r2SCAN meta-GGA run on Sc2Mn3Fe in Cmcm finished: elastic constant C11 = 177 GPa, elastic constant C12 = 31.4 GPa, elastic constant C13 = 27.0 GPa, elastic constant C22 = 136 GPa, elastic constant C23 = 43.9 GPa, elastic constant C33 = 173 GPa
r2SCAN meta-GGA run on CaBi6O4(PO4)4 in P-1 finished: average atomic basin volume of calcium from Bader analysis = 11.9 Å^3, average atomic basin volume of bismuth from Bader analysis = 18.1 Å^3, average atomic basin volume of phosphorus from Bader analysis = 2.8 Å^3, average atomic basin volume of oxygen from Bader analysis = 14.4 Å^3
r2SCAN meta-GGA run on Ba2WO4 in I4/mmm finished: crystal density = 7.90 g cm⁻³, energy relative to the most stable decomposition products = 142 meV per atom, cohesion energy = 6.00 eV atom⁻¹, DOS at E_F = 0.19 per eV per atom
r2SCAN meta-GGA run on TaMn2Pt9 in P4/mmm finished: bulk elastic modulus = 242 GPa
r2SCAN meta-GGA run on RbOH·H2O in Cmc21 finished: ⟨q_Bader⟩(Rb) = 0.88 e, ⟨q_Bader⟩(O) = -1.34 e, ⟨q_Bader⟩(H) = 0.60 e
HSE06 hybrid DFT run on defect chalcopyrite zinc gallium telluride, chromium atom occupying a zinc lattice site (Cr_Zn) finished: donor level (+/0) above E_v = 0.05 eV, donor level (+/0) below E_c = 1.75 eV, acceptor level (0/−) above E_v = 1.02 eV, acceptor level (0/−) below E_c = 0.78 eV
HSE06 hybrid DFT run on ordered CdAs1.75P0.25 in P1 finished: theoretical energy band gap = 1.70 eV
r²SCAN+U run on TlFe3(CO3)4 in C2 finished: theoretical E_g (direct) = 0.46 eV, theoretical SOC-corrected band gap = 0.46 eV
HSE06 with spin–orbit coupling run on Cd(CH4N2S)2(SCN)2 (bis(thiourea) cadmium thiocyanate) in P-1, mobile holes (h⁺) (remark: The holes are so heavy that they may hop rather than move in bands, which the calculation assumes) finished: S at carrier concentration 1e+18 cm⁻³ and T = 900 K = 869 μV/K, S at carrier concentration 1e+19 cm⁻³ and T = 900 K = 671 μV/K, S at carrier concentration 1e+20 cm⁻³ and T = 900 K = 472 μV/K, S at carrier concentration 1e+21 cm⁻³ and T = 900 K = 275 μV/K
r2SCAN meta-GGA run on TlBi3V2O10 in P1 finished: theoretical energy band gap = 2.80 eV
r2SCAN meta-GGA run on WMoB in Fmmm finished: V_zz(W) = 10.2 ×10²¹ V/m², asymmetry parameter η of the W EFG tensor = 0.77, V_zz(Mo) = -4.69 ×10²¹ V/m², asymmetry parameter η of the Mo EFG tensor = 0.83, absolute value of the nuclear quadrupole coupling constant of molybdenum = 2.49 MHz, highest Mo NQR frequency = 0.677 MHz
r²SCAN shifted to the HSE06 gap run on δ-Ho2Si2O7 in Pnma finished: long-wavelength index of refraction = 1.73, ε_∞ = 2.99, RI at 589 nm = 1.74, Δn(λ → ∞) = 0.011, Δn(589 nm) = 0.012, V-number = 67
r²SCAN+U and HSE06 run on BaCoTeO6 in C2 finished: ω_LO,max = 720 cm-1
HSE06 hybrid DFT run on W3MoSe8 in P-6m2 finished: ε_∞ = 11.6, real part of the refractive index = 3.41, birefringence Δn = 1.305, optical reflectivity at photon energies below E_g = 0.299, high-frequency polarizability α_∞ = 46.2 Å³ per formula unit
r2SCAN meta-GGA run on La3Ga in Pm-3m finished: La 5d projected DOS at the Fermi level (states/eV per La atom) = 1.39, La 4f projected DOS at the Fermi level (states/eV per La atom) = 0.17, Ga 4s projected DOS at the Fermi level (states/eV per Ga atom) = 0.009, Ga 4p projected DOS at the Fermi level (states/eV per Ga atom) = 0.73
r²SCAN+rVV10 shifted to the HSE06 gap run on ReO2Cl3 in Pnnm finished: energy at which direct absorption first reaches 1 per micrometre = 3.12 eV, theoretical optical absorption onset relative to E_g = 0.01 eV, energy at which direct absorption first reaches 10 per micrometre = 3.26 eV, direct absorption coefficient at 589 nm = 0.00 per μm, ideal solar conversion efficiency of a 0.5 micron thick PV cell without phonon-assisted absorption = 3.3 %
r2SCAN meta-GGA run on rock-salt titanium carbide, uniaxial strain ∥ [001]: +1.5% finished: average volume per atom = 10.2 Å^3/atom [experimental value: unstrained TiC (Fm-3m): volume 10.13 Å³/atom (diffraction)]
RPBE run on defect chalcopyrite cadmium indium telluride finished: ΔH_f = -0.42 eV atom⁻¹
r2SCAN meta-GGA run on Ca4Ag3Al in Pmm2 finished: elastic constant C44 = 19.8 GPa, elastic constant C55 = 15.7 GPa, elastic constant C66 = 25.7 GPa
r2SCAN meta-GGA run on Ca2Au3In4 in Pnma finished: bulk elastic modulus = 68 GPa
r²SCAN with HSE06 band edges run on orthorhombic perovskite barium titanate, titanium vacancy (V_Ti) (remark: By its imaginary polar vibration the perfect crystal would distort at 0 K, and these numbers are for the undistorted form) finished: number of unpaired electrons (q = +2) = 0.00, number of unpaired electrons (q = +1) = 1, number of unpaired electrons (q = 0) = 0.00, number of unpaired electrons (q = -4) = 0.00
r2SCAN meta-GGA run on PtRhO4 in Cmmm finished: magnitude of the Rh spin magnetic moment with spin-orbit coupling = 0.28 μ_B, total spin magnetization with SOC = 0.76 μB per formula unit
r2SCAN meta-GGA run on ordered Zr1.5Ti0.5Zn in Cmmm finished: average volume per atom = 19.2 Å^3/atom
r²SCAN+D3(BJ) run on VSnS2Se2 in Pm, nanosheet, 2 monolayers finished: energy of cleavage = 0.37 J m-2